Calculated properties

Ca2Pd3Al4Si (space group P-4m2, tetragonal)
functional: r2SCAN
volume: 18.7 Å³ per atom

BiSeI (bismuth selenoiodide) (space group Pnma, orthorhombic)
functional: SCAN
volume: 34.5 Å³ per atom
experimental value: volume = 32.34 Å³/atom (293 K, diffraction)

TiVGe (space group I4/mmm, tetragonal)
functional: r2SCAN
volume: 15.1 Å³ per atom

Os2Ga5Al (space group Cmm2)
functional: r2SCAN
volume: 17.8 Å³ per atom

MgPtSn2 (space group P3m1, trigonal)
functional: r2SCAN
volume: 24.4 Å³ per atom

SiSSe (space group Ima2), -1% biaxial strain in the (010) plane
functional: SCAN+rVV10
remark: doubtful: it relaxed to a cell whose proportions differ from the given one's by over 8%
volume: 26.2 Å³ per atom

BiTi6S13Cl (space group P3)
functional: HSE06+D3
volume: 19.2 Å³ per atom

GeH3Cl (space group Cmc21), at 1 GPa
functional: HSE06+D3
volume: 15.1 Å³ per atom